First-principles data

We ran r²SCAN on CdSnF6 in No. 148 and found that its bulk modulus is 17 GPa. We ran r2SCAN+rVV10 on C13H13O5PW in No. 2 and found that its electron density of states mass is 9.8 m_e, its effective density of conduction states at 300 K is 7.7e+20 per cm³, its distance to the next conduction band is 0.00 eV, its hole mass is 6.3 m_e, its hole density of states mass is 6.2 m_e and its effective density of valence states at 300 K is 3.9e+20 per cm³. We ran r²SCAN on C4H4Li2O6 in Cc (remark: signs depend on the cell's orientation) and found that its second-harmonic coefficient (d11) is -1.45 pm/V, its second-harmonic coefficient (d13) is -0.70 pm/V, its second-harmonic coefficient (d33) is -0.47 pm/V, its second-harmonic coefficient (d31) is -0.47 pm/V, its second-harmonic coefficient (d12) is -0.22 pm/V and its second-harmonic coefficient (d32) is 0.10 pm/V. When Cs3Sb2Cl9 (P321) is measured, the volume is 33.68 Å³/atom (diffraction). When α-Cs3Sb2Cl9 in P321 is calculated with vdW-DF2, the volume is 35.1 Å³ per atom.